Calculated properties

r2SCAN predicts that Ca$_{2}$Cu$_{3}$Si$_{5}$ (Ibam) has a heat of formation of -0.35 eV per atom.
r²SCAN+D3 gives A15 V3Si (Pm-3n) a heat of formation of -0.54 eV per atom. Experiment gives it a formation enthalpy of -185.6 kJ/mol (powder, calorimetry).
PBEsol gives rock-salt HoN a heat of formation of -1.88 eV per atom. In the lab, HoN (Fm-3m) shows a formation enthalpy of -356 kJ/mol (rock salt).
r²SCAN+rVV10 gives Ba$_{2}$Y$_{3}$Te$_{6}$ (C2/m) a heat of formation of -1.82 eV per atom.